First-principles data

| Formula | Symmetry | System | Theory | Remark | Result | lab value |
|---|---|---|---|---|---|---|
| BaSr₂In₉ | R3̄m, #166 | - | r²SCAN | - | distance to the convex hull 102 meV per atom; cohesion energy 2.70 eV/atom; total DOS at the Fermi energy 0.50 per eV per atom; γ_band 14.3 mJ/(mol K²); D_calc 6.35 g/cc | - |
| Sr₂RuAuSi₂ | P4̄m2, #115 | - | PBEsol+DMFT | - | Sommerfeld parameter γ 6.108 mJ/(mol K²) | - |
| TiF4 | P21/c | - | r2SCAN+rVV10 | - | 50 K vibrational entropy 9.0 J/(mol K); 100 K vibrational entropy 32.5 J/(mol K); 200 K vibrational entropy 78.5 J/(mol K); 298 K vibrational entropy 114.5 J/(mol K); 600 K vibrational entropy 191.0 J/(mol K); 1000 K vibrational entropy 252.0 J/(mol K) | TiF4 (Pnma): standard entropy 134 J/(mol K) (298.15 K) |
| CrCl6 | P-31m | - | PBEsol+DMFT | - | Sommerfeld parameter γ 21.112 mJ/(mol K²) | - |
| Mg4Nb2O9 | P-3c1 | - | a learned potential, harmonic, at constant volume, without any electrons' part, on a structure that the potential relaxed and DFT didn't | - | lattice specific heat C_v at 298 K (harmonic phonons, ML potential) 273 J/(mol K) | - |
| Ti₄MnCo₅ | P4/mmm, #123 | - | r²SCAN | - | distance to the convex hull 19 meV per atom; cohesion energy 4.95 eV/atom; total DOS at the Fermi energy 0.44 per eV per atom; γ_band 10.5 mJ/(mol K²); D_calc 6.88 g/cc | - |
| Nb₃C₂ | P4/mbm, #127 | - | PBEsol+DMFT | - | Sommerfeld parameter γ 5.755 mJ/(mol K²) | - |
| VNb₂ | I4/mmm, #139 | - | PBEsol+DMFT | - | Sommerfeld parameter γ 13.830 mJ/(mol K²) | - |
| La₃Mg₄Pd₄ | Immm, #71 | - | r²SCAN | - | distance to the convex hull 18 meV per atom; cohesion energy 3.84 eV/atom; total DOS at the Fermi energy 0.57 per eV per atom; γ_band 14.7 mJ/(mol K²); D_calc 6.20 g/cc | - |
| Ti₂CoNiSi₂ | R3m, #160 | - | PBEsol+DMFT | - | Sommerfeld parameter γ 12.096 mJ/(mol K²) | - |
| SrMg₂Cu₂ | I4/mmm, #139 | - | r²SCAN | - | distance to the convex hull 66 meV per atom; cohesion energy 2.65 eV/atom; total DOS at the Fermi energy 0.52 per eV per atom; γ_band 6.15 mJ/(mol K²); D_calc 3.97 g/cc | - |
| KPb₂Cl₆ | P4₂/mnm, #136 | - | r2SCAN+rVV10 | - | distance to the convex hull 111 meV per atom; cohesion energy 3.09 eV/atom; total DOS at the Fermi energy 0.28 per eV per atom; γ_band 6.03 mJ/(mol K²); D_calc 3.77 g/cc; heat of formation with spin-orbit effects included -1.355 eV/atom | - |
| Sc₆Pd₅Zn | Cmmm, #65 | - | r²SCAN | - | distance to the convex hull 5 meV per atom; cohesion energy 4.67 eV/atom; total DOS at the Fermi energy 0.62 per eV per atom; γ_band 17.5 mJ/(mol K²); D_calc 6.68 g/cc | - |
| europium hydride bromide (EuHBr) | P4/nmm, #129 | - | r²SCAN | - | molar heat capacity at constant volume at 50 K 28.5 J/(mol K); molar heat capacity at constant volume at 100 K 42.6 J/(mol K); molar heat capacity at constant volume at 200 K 49.8 J/(mol K); molar heat capacity at constant volume at 298 K 56.1 J/(mol K); molar heat capacity at constant volume at 600 K 67.2 J/(mol K); molar heat capacity at constant volume at 1000 K 71.7 J/(mol K) | - |
| HfIrNiSi₃ | R3m, #160 | - | PBEsol+DMFT | - | Sommerfeld parameter γ 4.056 mJ/(mol K²) | - |
| Sr₂CuAu₃Sn₄ | P4̄m2, #115 | - | r²SCAN | - | distance to the convex hull 12 meV per atom; cohesion energy 3.61 eV/atom; total DOS at the Fermi energy 0.35 per eV per atom; γ_band 8.3 mJ/(mol K²); D_calc 8.85 g/cc; heat of formation with spin-orbit effects included -0.537 eV/atom | - |
| Ag3AuSe2 | I4132 | - | r²SCAN | - | 50 K vibrational entropy 70.8 J/(mol K); 100 K vibrational entropy 147.6 J/(mol K); 200 K vibrational entropy 241.8 J/(mol K); 298 K vibrational entropy 300.0 J/(mol K); 600 K vibrational entropy 403.2 J/(mol K); 1000 K vibrational entropy 479.4 J/(mol K) | standard entropy 290.8 J/(mol K) (powder, 298.15 K, EMF of solid-state galvanic cells) |
| Fe₄Ni₇Ir | P1̄, #2 | - | r²SCAN | - | distance to the convex hull 80 meV per atom; cohesion energy 4.92 eV/atom; total DOS at the Fermi energy 0.76 per eV per atom; γ_band 21.5 mJ/(mol K²); D_calc 10.05 g/cc; heat of formation with spin-orbit effects included -0.062 eV/atom | - |
| amorphous Zr51Ca28Ti16P5 | - | - | r²SCAN | a learned potential made the glass; the alloy has partly unmixed | D(E_F) 1.1 per eV per atom; unrenormalised electronic heat capacity coefficient 3.0 ×10⁻⁴ k_B/K per atom | - |
| Hf₂Ti₂Al₃ | P6/mmm, #191 | - | r2SCAN, quasi-harmonic to first order, at constant pressure, with the electrons' part, if any | - | heat capacity at constant pressure at room temperature (r2SCAN) 161.7 J/(mol K) | - |
| (100)-oriented MgPt₂Ni surface | I4/mmm, #139 | 7.8 Å slab | PBEsol+DMFT | - | Sommerfeld parameter γ 24.096 mJ/(mol K²) | - |
| MnRu | Pm-3m | - | r²SCAN | - | distance to the convex hull 0.0 meV per atom; cohesion energy 4.88 eV/atom; total DOS at the Fermi energy 0.49 per eV per atom; γ_band 2.28 mJ/(mol K²); D_calc 9.66 g/cc | - |
| Hf₃RhO | Cmcm, #63 | - | first-order quasi-harmonic phonons in HSE06 (with r2SCAN's k-mesh correction) | - | orientationally averaged CLTE at room temperature calculated with HSE06 10.5 10⁻⁶/K; mode-averaged Gruneisen parameter ⟨γ⟩ from HSE06 at room temperature 2.31; rate of pressure rise with temperature at constant volume (HSE06, 300 K) 5.53 MPa/K; Reuss bulk modulus B_R at room temperature (HSE06) 170.9 GPa; C_p(300 K) from HSE06 120.5 J/(mol K); quasi-harmonic atomic volume at room temperature (HSE06) 16.46 Å3/atom | - |
| MgGa₂GeN₄ | Pmn2₁, #31 | - | r2SCAN, harmonic | - | first phonon band gap edge ratio from r2SCAN (upper/lower, 1 when there is no gap) 1.24; r2SCAN zero-point vibrational energy 80.6 meV per atom; S_vib(298 K, r2SCAN) 120.8 J/(mol K) | - |
| Mg4IrPdSi2 | P-6m2 | - | r²SCAN | - | molar heat capacity at constant volume at 50 K 34.4 J/(mol K); molar heat capacity at constant volume at 100 K 96.0 J/(mol K); molar heat capacity at constant volume at 200 K 158.4 J/(mol K); molar heat capacity at constant volume at 298 K 178.4 J/(mol K); molar heat capacity at constant volume at 600 K 194.4 J/(mol K); molar heat capacity at constant volume at 1000 K 197.6 J/(mol K) | - |
| Fr₃Co₂Cl₈ | R3̄m, #166 | - | r2SCAN+U+rVV10 | - | distance to the convex hull 45 meV per atom; total DOS at the Fermi energy 0.67 per eV per atom; γ_band 20.4 mJ/(mol K²); D_calc 4.18 g/cc; heat of formation with spin-orbit effects included -1.537 eV/atom | - |
| Mg2Cd3Se5 | I-4m2 | - | GGA-PBEsol | - | min. optical phonon freq. at Γ (imag. as negative) 35.42 cm⁻¹; mode-averaged Grüneisen parameter at room temperature 0.295; constant-pressure heat capacity (Cp) at room temperature 236.5 J/(mol K); S_298.15 399.0 J/(mol K) | - |
| Zn₃Al₁₂Ge | P4/mmm, #123 | - | r²SCAN | - | distance to the convex hull 70 meV per atom; cohesion energy 3.14 eV/atom; total DOS at the Fermi energy 0.35 per eV per atom; γ_band 13.1 mJ/(mol K²); D_calc 3.88 g/cc | - |
| WMo3S4Se2Te2 | P3m1 | P3m1 order with 4% unlike pairs | PBEsol+DMFT | - | Sommerfeld parameter γ 1.32 mJ/(mol K²) | - |
| Zr5FeSb3 | P63/mcm | - | r²SCAN | - | distance to the convex hull 19 meV per atom; cohesion energy 5.22 eV/atom; total DOS at the Fermi energy 0.56 per eV per atom; γ_band 11.88 mJ/(mol K²); D_calc 7.76 g/cc; heat of formation with spin-orbit effects included -0.696 eV/atom | - |
| PbZr₃O₈ | I4̄2m, #121 | - | r²SCAN | - | molar heat capacity at constant volume at 50 K 37 J/(mol K); molar heat capacity at constant volume at 100 K 98 J/(mol K); molar heat capacity at constant volume at 200 K 185 J/(mol K); molar heat capacity at constant volume at 298 K 232 J/(mol K); molar heat capacity at constant volume at 600 K 278 J/(mol K); molar heat capacity at constant volume at 1000 K 292 J/(mol K) | - |
| Os4Te3Se5 | R3 | - | a learned potential, quasi-harmonic to first order, at constant pressure, on a structure that the potential relaxed and DFT didn't | - | C_p at room temperature (MLIP) 281 J/(mol K) | - |